Calculated properties

With DFT-PBEsol, we obtain for AlMoSiN (P6$_3$mc, no. 186) a wavenumber of the lowest-lying optical phonon at the Brillouin zone centre (negative if imaginary) of 51.88 1/cm, an e-ph resistivity at room temperature (I ∥ ab) of 27.73 μΩ-cm, a 300 K lattice-scattering resistivity along c of 53.23 μΩ-cm, an electron-phonon coupling constant λ of 0.728 and a mean free path l$_e$ of conduction electrons at room temperature of 3.427 nm.
Calculations on Cs$_2$HAsO$_4$·2H$_2$O (P2$_1$/c, no. 14) with DFT (r2SCAN) yield an incompressibility of 26 GPa.
With DFT (r2SCAN), we obtain for BaZrF$_6$ (R$\bar{3}$, no. 148) a mean atomic volume of 15 Å^3/atom. As measured, BaZrF6 (Cmme) has a volume of 15.02 Å³/atom (293 K, diffraction).
With DFT (r2SCAN), we obtain for YTaRu$_3$OsSn$_2$ (R3m, no. 160) a mean atomic volume of 17 Å^3/atom.